Computed values

Ga₃OsTb [Pm3̄m] was studied in DFT (r2SCAN), where its shear modulus equals 70.8 GPa, its Young's modulus equals 180 GPa, its Poisson ratio equals 0.27, its density equals 10.6 g/cm³, its hydrostatic bulk modulus equals 133 GPa and its universal anisotropy index equals 0.40.
Al₂MnV [F4̄3m] (-3% [110] uniaxial strain, lateral dimensions fixed) was studied in DFT (PBEsol), where its lowest optical phonon at the zone centre (negative if imaginary) equals 223.7 cm⁻¹.
Within DFT (r2SCAN), K2ZnTe2 [Ibam] is found to have an electronic permittivity of 4.54.
GeSiTa [Cmmm] was studied in DFT (r2SCAN), where its density of states within about 0.2 eV of the Fermi level equals 0.267 states/eV per atom, its Drude plasma energy (mean over directions) equals 5.746 eV and its resistivity times mean free path, ρλ (mean over directions) equals 13.41 10⁻¹⁶ Ω m².
K4CuMg3F12 [Im-3m] was studied in DFT (r2SCAN), where its formation energy equals -3.27 eV per atom.
Within DFT (r2SCAN), B₄MnU [Pbam] is found to have a states at the Fermi level of 0.32 per eV per atom.
Mg₂Ni₁₂P₇ [P3̄] was studied in DFT (r2SCAN), where its absorption of a small sphere in water (400 to 700 nm) equals 18 μm²/μm³ and its absorption of a small sphere in water (700 to 1350 nm) equals 6.3 μm²/μm³.
Within HSE03+SOC, C₃NNb₄ [Cmmm] (fixed Hf₄C₃N cell) is found to have a density of states within about 0.2 eV of the Fermi level of 0.262 states/eV per atom.
Within HSEsol, Fe2Pd3Zn [P4/mmm] is found to have a calculated band gap of 0.00 eV.
MgO₂₅Ti₁₄ [C2/c] was studied in hybrid DFT (HSE06), where its sizes of the largest moments within atomic spheres (Ti) equals 0.65 μB.
Be₄CdS₂Se₃ [Imm2] (-1.5% uniaxial deformation along [010]) was studied in DFT (PBEsol), where its lowest optical phonon at the zone centre (negative if imaginary) equals 48.01 cm⁻¹, its mean electronic relative permittivity equals 6.286 and its long-wavelength refractive index (mean over directions) equals 2.507.
Within r²SCAN+rVV10, CoIn₂LaTe [P4/mmm] is found to have a quadrupole coupling size (Co) of 137 MHz, a highest NQR line (Co) of 29.4 MHz, a field gradient Vzz (In) of -44.1 ×10²¹ V/m², a field gradient's asymmetry (In) of 0.00, a quadrupole coupling size (In) of 824 MHz and a highest NQR line (In) of 137 MHz.
Within hybrid DFT (HSE06), (H₃O)I·2H₂O [Cc] is found to have a calculated least direct gap of 4.78 eV, a calculated band gap with spin-orbit coupling of 4.52 eV and a calculated least direct gap with spin-orbit coupling of 4.52 eV.
WMoNi4 [Pmmm] was studied in DFT (r2SCAN), where its plasma frequency equals 5.16 eV, its rms Fermi velocity equals 4.37 ×10⁵ m/s, its resistivity times mean free path equals 9.02 ×10⁻¹⁶ Ω m², its lowest plasma frequency equals 3.67 eV, its highest plasma frequency equals 6.72 eV and its resistivity times mean free path along best axis equals 5.89 ×10⁻¹⁶ Ω m².
Within vdW-DF-cx, Ba₂LaO₆Ru [P1̄] (remark: not the ground state) is found to have a net magnetic moment of 0.30 μB per atom.
Within DFT (PBEsol), GeMgS₄Zn [I4̄] (-2.4% uniaxial deformation along [110]) is found to have a volume of 21.0 Å³ per atom.
Within r²SCAN+rVV10, a film of cubic Th(111) on hexagonal AlN(0001)A (remark: this method failed a lab check: work of separation) is found to have a work of separation of 3.31 J/m².
C₁₄H₁₂CdO₈S [P2/c] was studied in r²SCAN+rVV10, where its field gradient Vzz (Cd) equals 10.6 ×10²¹ V/m², its field gradient's asymmetry (Cd) equals 0.06, its field gradient Vzz (S) equals 0.79 ×10²¹ V/m², its field gradient's asymmetry (S) equals 0.83, its quadrupole coupling size (S) equals 1.32 MHz and its highest NQR line (S) equals 0.731 MHz.
Within rev-vdW-DF2, SrB4O7 [Pmn21] is found to have a volume of 8.4 Å³ per atom. When it is measured, the volume is 8.37 Å³/atom (diffraction).
ScRuPtGa [F-43m] was studied in DFT (r2SCAN), where its states at Fermi level with spin-orbit coupling equals 0.10 per eV per atom.
N-type conduction in scheelite LaNbO₄ was studied in r²SCAN + spin-orbit coupling, where its Seebeck coefficient at 600 K (doping 1e+18 per cm³) equals -811 μV/K, its Seebeck coefficient at 600 K (doping 1e+19 per cm³) equals -612 μV/K, its Seebeck coefficient at 600 K (doping 1e+20 per cm³) equals -414 μV/K and its Seebeck coefficient at 600 K (doping 1e+21 per cm³) equals -215 μV/K.
Within r²SCAN+rVV10, CrSbSe₃ [Pnma] (absolute temperature 600 K) is found to have a frequency below which heat is carried (50%) of 42 cm-1 and a frequency below which heat is carried (90%) of 122 cm-1.
Within DFT (r2SCAN), Al₂CS [P4̄m2] (absolute temperature 300 K) is found to have a frequency below which heat is carried in 100 nm grains (50%) of 191 cm-1 and a frequency below which heat is carried in 100 nm grains (90%) of 316 cm-1.
TiPd5Pt6 [Immm] was studied in DFT (r2SCAN), where its absorption of a small sphere in water (400 to 700 nm) equals 11 μm²/μm³ and its absorption of a small sphere in water (700 to 1350 nm) equals 2.7 μm²/μm³.